Simulation summary

DFT-PBEsol run on cubic diamond (C), under 4 GPa pressure finished: lattice parameter a = 3.543 Å, density ρ = 3.586 g/cm³, nearest-neighbor distance averaged over all atoms = 1.534 Å, shortest C–X distance (X in the first shell) = 1.534 Å, longest C bond length in the first coordination shell = 1.534 Å, volumetric strain = -0.871 % [observed: C (diamond, Fd-3m) at ambient pressure: a = 3.567 Å (298 K, natural specimen, X-ray diffraction), density 3.5 g/cm³ (300 K)]
PBE+D3(BJ) run on rhombohedral cadmium chloride (CdCl2) in R-3m, No. 166 finished: lattice parameter a = 3.848 Å, cell length c = 17.44 Å, density ρ = 4.082 g/cm³, nearest-neighbor distance averaged over all atoms = 2.648 Å, shortest Cd–X distance (X in the first shell) = 2.648 Å, longest Cd bond length in the first coordination shell = 2.648 Å [observed: a = 3.854, c = 17.46 Å (hexagonal), density 4.047 g/cm³ (hexagonal, 298 K)]
DFT-PBEsol run on layered LiNbO2, under 16 GPa pressure finished: lattice parameter a = 2.834 Å, cell length c = 9.945 Å, density ρ = 6.331 g/cm³, nearest-neighbor distance averaged over all atoms = 2.035 Å, shortest O–X distance (X in the first shell) = 2.014 Å, longest O bond length in the first coordination shell = 2.097 Å [observed: LiNbO2 (P63/mmc) at ambient pressure: a = 2.921, c = 10.459 Å (diffraction)]
DFT-PBEsol run on tetragonal cobalt zinc oxide (CoZnO2) in P-4m2, No. 115 finished: lattice parameter a = 3.157 Å, cell length c = 4.585 Å, density ρ = 5.681 g/cm³, nearest-neighbor distance averaged over all atoms = 1.944 Å
DFT-PBEsol run on B1 AgBr, under 8 GPa pressure finished: lattice parameter a = 5.463 Å, density ρ = 7.648 g/cm³, nearest-neighbor distance averaged over all atoms = 2.732 Å, shortest Br–X distance (X in the first shell) = 2.732 Å, longest Br bond length in the first coordination shell = 2.732 Å, volumetric strain = -10.68 % [observed: AgBr (cubic, Fm-3m) at ambient pressure: density 6473 kg/m³ (293 K); AgBr (sodium chloride structure, Fm-3m) at ambient pressure: a = 5.77 Å (298 K)]
DFT-PBE run on tetragonal ordered Mg0.5Zn0.5O in P-4m2, No. 115, biaxial ε∥ = +0.75%, (001) plane finished: lattice parameter a = 3.309 Å, cell length c = 4.497 Å, density ρ = 4.104 g/cm³, nearest-neighbor distance averaged over all atoms = 1.994 Å, shortest Mg–X distance (X in the first shell) = 1.988 Å, longest Mg bond length in the first coordination shell = 1.988 Å
DFT-r2SCAN run on plattnerite (PbO2), under 6 GPa pressure finished: lattice parameter a = 4.901 Å, cell length c = 3.404 Å, density ρ = 9.715 g/cm³, nearest-neighbor distance averaged over all atoms = 2.126 Å, shortest Pb–X distance (X in the first shell) = 2.126 Å, longest Pb bond length in the first coordination shell = 2.166 Å [observed: PbO2 (P42/mnm) at ambient pressure: a = 4.958, c = 3.388 Å (diffraction); PbO2 (β, P42/mnm) at ambient pressure: density 9.375 g/cm³ (single crystal)]
DFT-PBEsol run on trigonal SrGaSiH in P3m1, No. 156, biaxial ε∥ = +2.4%, (0001) plane finished: lattice parameter a = 4.249 Å, cell length c = 4.741 Å, density ρ = 4.176 g/cm³, lattice strain Δd/d0 of the (0001) planes = -2.038 % [observed: unstrained SrGaSiH (P3m1): a = 4.188, c = 5.003 Å (diffraction)]
DFT-r2SCAN run on rock-salt ScN in Fm-3m finished: lattice parameter a = 4.498 Å, density ρ = 4.303 g/cm³, nearest-neighbor distance averaged over all atoms = 2.249 Å, shortest N–X distance (X in the first shell) = 2.249 Å, longest N bond length in the first coordination shell = 2.249 Å [observed: a = 4.44 Å (diffraction), density 4.21 g/cm³ (cubic, theoretical (fully dense) density)]
DFT-PBEsol run on ZnSiN2 in R3m, -2.4% biaxial strain in the (0001) plane finished: lattice parameter a = 2.985 Å, cell length c = 15.69 Å, density ρ = 4.998 g/cm³, nearest-neighbor distance averaged over all atoms = 1.764 Å, shortest Zn–X distance (X in the first shell) = 1.919 Å, longest Zn bond length in the first coordination shell = 2.080 Å
DFT-PBEsol run on MgAl3 in Cmmm, Pb substituting for Al (next to 8 Al and 4 Mg), 1 in 24 finished: lattice parameter a = 5.909 Å, b lattice parameter = 8.228 Å, cell length c = 2.955 Å, average bond length at the dopant site (12 nearest neighbors) = 3.033 Å, ΔV/V (per-atom volumes) = 2.569 %
DFT-PBEsol run on zinc blende CdSe finished: lattice parameter a = 6.090 Å, density ρ = 5.628 g/cm³, nearest-neighbor distance averaged over all atoms = 2.637 Å, shortest Cd–X distance (X in the first shell) = 2.637 Å, longest Cd bond length in the first coordination shell = 2.637 Å [observed: a = 6.05 Å (β (cubic)), density 5.67 g/cm³ (zincblende)]
DFT-PBEsol run on antiperovskite Ti3InC in Pm-3m, No. 221 finished: lattice parameter a = 4.199 Å, density ρ = 6.066 g/cm³, nearest-neighbor distance averaged over all atoms = 2.273 Å [observed: a = 4.207 Å (perovskite, carbon content approximate)]
DFT-PBEsol run on B2 ZrRu in Pm-3m, No. 221, under 2 GPa pressure finished: lattice parameter a = 3.221 Å, density ρ = 9.554 g/cm³, nearest-neighbor distance averaged over all atoms = 2.790 Å, shortest Zr–X distance (X in the first shell) = 2.790 Å, longest Zr bond length in the first coordination shell = 2.790 Å, volumetric strain = -0.981 % [observed: ZrRu (CsCl type, Pm-3m) at ambient pressure: a = 3.25 Å]
DFT-PBEsol run on rhombohedral ordered Ge0.5Si0.5C in R3m, No. 160 finished: lattice parameter a = 3.147 Å, cell length c = 16.15 Å, density ρ = 4.486 g/cm³, nearest-neighbor distance averaged over all atoms = 1.764 Å, shortest C–X distance (X in the first shell) = 1.580 Å, longest C bond length in the first coordination shell = 1.580 Å
DFT-PBEsol run on C54-TiSi2, uniaxially strained by -1.5% along [010] finished: lattice parameter a = 4.768 Å, b lattice parameter = 8.059 Å, cell length c = 8.501 Å, density ρ = 4.231 g/cm³, nearest-neighbor distance averaged over all atoms = 2.522 Å, shortest Ti–X distance (X in the first shell) = 2.534 Å [observed: TiSi2 (Fddd): a = 4.8, b = 8.268, c = 8.552 Å (diffraction, on the paper's own axes); unstrained TiSi2 (orthorhombic, Fddd): density 3.9 g/cm³]
DFT-PBEsol run on trigonal CdAs2O6 in P-31m, No. 162 finished: lattice parameter a = 4.898 Å, cell length c = 4.889 Å, density ρ = 5.855 g/cm³, nearest-neighbor distance averaged over all atoms = 1.910 Å, shortest Cd–X distance (X in the first shell) = 2.312 Å, longest Cd bond length in the first coordination shell = 2.312 Å [observed: a = 4.827, c = 4.866 Å (293 K, diffraction)]
DFT-PBEsol run on rock salt SrS, uniaxially strained by +2.4% along [111] finished: lattice parameter a = 5.998 Å, density ρ = 3.686 g/cm³, nearest-neighbor distance averaged over all atoms = 2.999 Å, shortest S–X distance (X in the first shell) = 2.999 Å, longest S bond length in the first coordination shell = 2.999 Å, average transverse strain = -0.666 % [observed: unstrained SrS (Fm-3m): density 3.643 g/cm³; unstrained SrS (rock-salt (B1), Fm-3m): a = 6.024 Å]
DFT-PBEsol run on rhombohedral sodium indium selenide (NaInSe2) in R-3m, No. 166, biaxial ε∥ = +2.4%, (0001) plane finished: lattice parameter a = 4.064 Å, cell length c = 20.48 Å, density ρ = 5.028 g/cm³, nearest-neighbor distance averaged over all atoms = 2.847 Å, shortest In–X distance (X in the first shell) = 2.788 Å, longest In bond length in the first coordination shell = 2.788 Å [observed: unstrained NaInSe2 (R-3m): a = 3.972, c = 20.89 Å (diffraction)]
DFT-PBEsol run on WPO5 in Pnma finished: lattice parameter a = 11.23 Å, b lattice parameter = 5.324 Å, cell length c = 6.642 Å, density ρ = 4.932 g/cm³, nearest-neighbor distance averaged over all atoms = 1.624 Å [observed: a = 11.188, b = 5.228, c = 6.558 Å (single crystal, single-crystal X-ray diffraction at room temperature, on the paper's own axes)]
DFT-PBEsol run on C15 NaPt2 in Fd-3m, at 2.5 GPa finished: lattice parameter a = 7.439 Å, density ρ = 13.33 g/cm³, nearest-neighbor distance averaged over all atoms = 2.781 Å, average of the 6 shortest interatomic distances from the Pt site = 2.630 Å [observed: NaPt2 (C15 Cu2Mg type, Fd-3m) at ambient pressure: a = 7.48 Å]
DFT-PBEsol run on marcasite-type RuAs2, biaxial ε∥ = -2.25%, (100) plane finished: lattice parameter a = 5.519 Å, b lattice parameter = 6.032 Å, cell length c = 2.900 Å, density ρ = 8.631 g/cm³, nearest-neighbor distance averaged over all atoms = 2.403 Å, shortest Ru–X distance (X in the first shell) = 2.403 Å [observed: RuAs2 (Pnnm): a = 5.428, b = 6.183, c = 2.969 Å (diffraction, on the paper's own axes); unstrained RuAs2 (loellingite, Pnnm): density 8.364 g/cm³ (298 K)]
DFT-r2SCAN run on cubic CsPbBr3 in Pm-3m, No. 221, uniaxially strained by -1.6% along [111] finished: lattice parameter a = 5.938 Å, density ρ = 4.601 g/cm³, nearest-neighbor distance averaged over all atoms = 3.208 Å, shortest Pb–X distance (X in the first shell) = 2.969 Å, longest Pb bond length in the first coordination shell = 2.969 Å, average transverse strain = 0.638 % [observed: unstrained CsPbBr3 (orthorhombic, Pnma): density 4.86 g/cm³; unstrained CsPbBr3 (perovskite, Pm-3m): a = 5.874 Å (high-temperature form)]
DFT-PBEsol run on trigonal indium aluminum antimonide (InAl2Sb3) in P3m1, No. 156 finished: lattice parameter a = 4.446 Å, cell length c = 10.87 Å, density ρ = 4.766 g/cm³, nearest-neighbor distance averaged over all atoms = 2.690 Å
DFT-PBEsol run on trigonal ordered ZnS0.5Te0.5 in P3m1, No. 156, uniaxially strained by -1.5% along [1-100] finished: lattice parameter a = 4.001 Å, cell length c = 19.91 Å, density ρ = 5.186 g/cm³, nearest-neighbor distance averaged over all atoms = 2.405 Å, shortest S–X distance (X in the first shell) = 2.301 Å, longest S bond length in the first coordination shell = 2.419 Å
DFT-r2SCAN run on tetragonal Lu-Cu-Al compound LuCu4Al8 in I4/mmm, No. 139, biaxial ε∥ = +0.5%, (001) plane finished: lattice parameter a = 8.754 Å, cell length c = 5.047 Å, density ρ = 5.538 g/cm³, nearest-neighbor distance averaged over all atoms = 2.612 Å, shortest Al–X distance (X in the first shell) = 2.542 Å, longest Al bond length in the first coordination shell = 3.163 Å
DFT-PBEsol run on rock salt NiO, Fe_{Ni}, 1 of 16 replaced (remark: not the ground state) finished: lattice parameter a = 4.125 Å, average bond length at the dopant site (6 nearest neighbors) = 2.077 Å, ΔV/V (per-atom volumes) = 0.926 %
DFT-PBEsol run on orthorhombic hafnium titanium carbide (Hf2TiC3) in Cmmm, No. 65 finished: lattice parameter a = 4.521 Å, b lattice parameter = 13.54 Å, cell length c = 4.516 Å, density ρ = 10.59 g/cm³, nearest-neighbor distance averaged over all atoms = 2.226 Å, minimum interatomic distance = 2.186 Å
DFT-PBEsol run on trigonal strontium magnesium nitride (SrMg2N2) in P-3m1, No. 164, biaxial ε∥ = +0.8%, (0001) plane finished: lattice parameter a = 3.634 Å, cell length c = 6.290 Å, density ρ = 3.791 g/cm³, nearest-neighbor distance averaged over all atoms = 2.285 Å, shortest Mg–X distance (X in the first shell) = 2.173 Å, longest Mg bond length in the first coordination shell = 2.228 Å [observed: unstrained SrMg2N2 (P-3m1): a = 3.622, c = 6.359 Å]
DFT-PBEsol run on tetragonal La-Ir-In compound LaIrIn5 in P4/mmm, No. 123 finished: lattice parameter a = 4.677 Å, cell length c = 7.543 Å [observed: a = 4.69 Å (single crystal, single-crystal X-ray diffraction)]
PBE+D3(BJ) run on monoclinic ordered WVS3.5Se0.5 in Pm, No. 6 finished: lattice parameter a = 5.488 Å, b lattice parameter = 3.165 Å, cell length c = 11.91 Å
DFT-r2SCAN run on tetragonal ordered Cd0.8Zn0.2Se in I-4m2, No. 119, uniaxially strained by +1.6% along [001] finished: lattice parameter a = 4.229 Å, cell length c = 30.93 Å, density ρ = 5.464 g/cm³, nearest-neighbor distance averaged over all atoms = 2.605 Å, shortest Zn–X distance (X in the first shell) = 2.494 Å, longest Zn bond length in the first coordination shell = 2.494 Å